Q: What does HSE06 hybrid DFT give for InTmPbCl₆ (P3̄1c, No. 163) (remark: 4f levels left out)?
A: The calculated direct gap Eg^dir is 4.30 eV.

Q: What does HSE06 hybrid DFT give for La2YNpO8 (P2/m)?
A: The calculated direct gap Eg^dir is 2.14 eV, the calculated E_gap with SO coupling is 1.72 eV and the calculated direct gap Eg,dir with spin-orbit coupling included is 1.98 eV.

Q: What does G0W0@r2SCAN give for ZnErCsSe₃ (Cmcm, No. 63) (on the r2SCAN+rVV10 structure) (remark: 4f levels left out)?
A: The calculated direct gap Eg^dir is 3.89 eV.
When ZnErCsSe3 (Cmcm) is measured, the optical gap is 2.56 eV (for the face normal to the 10.9 Å axis, at an unstated temperature, by optical absorption, on a single crystal).

Q: What does HSE06 hybrid DFT give for GaBaNaSe₃ (Pnma, No. 62)?
A: The calculated direct gap Eg^dir is 2.75 eV and the calculated E_gap with SO coupling is 2.72 eV.

Q: What does r2SCAN+rVV10 give for Sn₂AgLaSe₄ (P2/m, No. 10)?
A: The calculated direct gap Eg^dir is 1.03 eV and the calculated E_gap with SO coupling is 0.77 eV.

Task: estimate the HSE06 hybrid DFT result for CoAgTlCl₄ (I4̄, No. 82).
Answer: calculated direct gap Eg^dir 3.87 eV and calculated E_gap with SO coupling 3.70 eV

Task: estimate the r2SCAN+U+rVV10 result for Na2MnI2Cl2 (C2/m).
Answer: calculated direct gap Eg^dir 3.88 eV and calculated E_gap with SO coupling 3.73 eV

Q: What does HSE06 hybrid DFT give for bismuth telluride chloride (P6₃mc, No. 186)?
A: The calculated direct gap Eg^dir is 2.18 eV.
In the lab, it shows a band gap of 0.77 eV (an absorption edge that doping may raise slightly, at 5 K, by infrared transmission, on thin flakes).

Q: What does r2SCAN meta-GGA give for SiO2 (I41/amd)?
A: The calculated direct gap Eg^dir is 7.98 eV.
Experiment gives SiO2 (P42/mnm) an optical gap of 8.75 eV (single crystal, 290 K, optical absorption threshold).

Task: estimate the B3LYP result for InPS₄ (I4̄, No. 82).
Answer: calculated direct gap Eg^dir 3.85 eV, calculated E_gap with SO coupling 3.72 eV, mass per unit volume 2.77 g cm⁻³ and signed distance to the hull of all other phases (positive above) -30 meV atom⁻¹
When it is measured, the band gap is 3.44 eV and the density is 3.16 g/cm³ (tetragonal).

Q: What does r2SCANh give for barium diselenide (C2/c, No. 15)?
A: The calculated direct gap Eg^dir is 1.77 eV, the mass per unit volume is 4.85 g cm⁻³ and the signed distance to the hull of all other phases (positive above) is -8 meV atom⁻¹.
In the lab, it shows a density of 4.94 g/cm³ (ThC2 type, X-ray diffraction).

Q: What does HSE06 hybrid DFT give for BiPmO₂Br₂ (P4mm, No. 99) (remark: 4f levels left out)?
A: The calculated direct gap Eg^dir is 3.55 eV.